Computed values

Compound, Symmetry, Case, Theory, Remark, Result, experiment
CuCrHfS4, P2, -, r2SCAN, -, magnetic moment 0.00 μB per atom, -
Co₂₁Ge₂B₆, Fm3̄m, at 600 K, r2SCAN, "metallic, and in good metals electrons carry most of the heat; the lattice part leaves out scattering by electrons, so may be too high", lattice thermal conductivity 2.8 W/(m K); isotopically pure lattice thermal conductivity 2.8 W/(m K); lattice thermal conductivity in 100 nm grains 2.4 W/(m K); lattice thermal diffusivity 0.69 mm²/s; isochoric heat capacity 4.10 MJ/(m³ K); heat capacity weighted anharmonic linewidth percent of frequency 2.7, -
TlSr₂FeO₅, Cmc2₁, -, r2SCAN+U, -, energy above hull 30 meV/atom; density 6.69 g/cm³; formation energy with spin-orbit coupling -2.129 eV/atom, -
ScRhCuSi, F-43m, -, PET-OMAD-S (machine-learned potential), -, lowest optical phonon at the zone centre (negative if imaginary) 101.2 cm⁻¹, -
Zr₂PdNi₃Al₂, P3m1, -, HSE06, -, theoretical band gap 0.00 eV, -
TmOs2, P63/mmc, -, r2SCAN, -, states at the Fermi level 0.99 per eV per atom, -
SrCa₂O₃, P3̄m1, -, PBEsol, -, lowest optical phonon at the zone centre (negative if imaginary) 118.5 cm⁻¹; mean electronic relative permittivity 3.886; long-wavelength refractive index (mean over directions) 1.971; birefringence (extraordinary less ordinary index) 0.002, -
Sr₂Cu₂ThSe₅, C2/m, -, r2SCAN+rVV10, -, electron mass (at 3° from [10−1]) 0.38 m_e; electron mass (along b) 0.46 m_e; electron mass (at 18° from [101]) 1.3 m_e, -
La₃Al₄, Immm, -, r2SCAN, -, reflectance (450 nm) 53 %; reflectance (550 nm) 53 %; reflectance (633 nm) 53 %; reflectance (650 nm) 52 %, -
Ag₂BeSnSe₄, I4̄, "Be–Sn antisite pair, charge: 0", r2SCAN+rVV10, -, energy to exchange two nearby atoms 0.85 eV, -
AgIn3P2Te2, P-4m2, -, HSE06 with spin–orbit coupling, -, "undoped conductivity over relaxation time (a, 300 K) 6.3e-06 ×10¹⁸ per Ω m s; undoped conductivity over relaxation time (a, 600 K) 0.0081 ×10¹⁸ per Ω m s; undoped conductivity over relaxation time (a, 900 K) 0.12 ×10¹⁸ per Ω m s; undoped conductivity over relaxation time (c, 300 K) 4.8e-06 ×10¹⁸ per Ω m s; undoped conductivity over relaxation time (c, 600 K) 0.0066 ×10¹⁸ per Ω m s; undoped conductivity over relaxation time (c, 900 K) 0.10 ×10¹⁸ per Ω m s", -
BiInSe₃, R3̄m, -, optB86b-vdW, -, "barrier to sliding, at the harder gap if there are two 2.91 meV/Å²", -
SnSe₂, Fd3̄m, -, r2SCAN+D3(BJ), -, volume 26.5 Å³ per atom, SnSe2 (P-3m1): volume = 25.73 Å³/atom (diffraction)
K2H7P3O9, P-1, -, HSE06, -, theoretical least direct gap 8.34 eV; theoretical band gap with spin-orbit coupling 8.34 eV, -
NaFeUN₃, P2₁/m, -, r2SCAN shifted to the HSE06 gap, -, refractive index at long wavelengths 2.51; electronic permittivity 6.29; refractive index at 589 nm 2.80; birefringence at long wavelengths 0.802; birefringence at 589 nm 1.125; onset of direct absorption at 1 per μm 2.36 eV, -
Sc₂GeP, Cmcm, -, r2SCAN, -, unscreened plasma energy of free electrons 3.01 eV; least unscreened plasma energy over polarisations 2.38 eV; lowest plasmon 17.02 eV; sunlight absorbed by an opaque piece 56 %; daylight through a 10 nm film 29 %; width of hyperbolic range 0.00 eV, -